[r2SCAN+rVV10] GeIn2Te4 (R-3m, #166), free-standing 2D crystal, 1 monolayer (remark: doubtful): cleavage energy = 0.29 J/m²
[DFT-r2SCAN] MnCrSe2Br (Pnma): theoretical band gap = 0.67 eV
[r2SCAN+rVV10] FeGa2Te4 (I-4, #82): volume = 30.1 Å³ per atom
[r2SCAN+U] BaMo2O4 (P21/m, #11): density = 5.99 g/cm³, energy above competing phases = 42 meV/atom
[an optimally tuned hybrid (PBE-based, with a spin-orbit correction)] strontium fluoroiodide (P63/mmc, #194): theoretical excess of the least direct gap over the band gap, by the optimally tuned hybrid = 0.00 eV
[optB88-vdW] rhombohedral potassium niobate (R3m, #160), at 6 gigapascals: volume = 12.7 Å³ per atom; vs observed: KNbO3 (P4mm) at ambient pressure: volume = 12.98 Å³/atom (diffraction)
[DFT-r2SCAN] NaReF6 (Fm-3m): density = 3.72 g/cm³, energy above competing phases = -28 meV/atom, cohesive energy = 4.32 eV/atom
[DFT-PBEsol] 3R-calcium disilicide, uniaxially strained by +2.4% along [1-100], zero transverse strain: density of states within about 0.2 eV of the Fermi level = 0.250 states/eV per atom, mean Fermi velocity = 4.168 10⁵ m/s, Drude plasma energy (mean over directions) = 2.524 eV, resistivity times mean free path, ρλ (mean over directions) = 37.76 10⁻¹⁶ Ω m², energy relative to the unstrained cell = 4.932 meV/atom, uniaxial stress, positive in tension = 3.006 GPa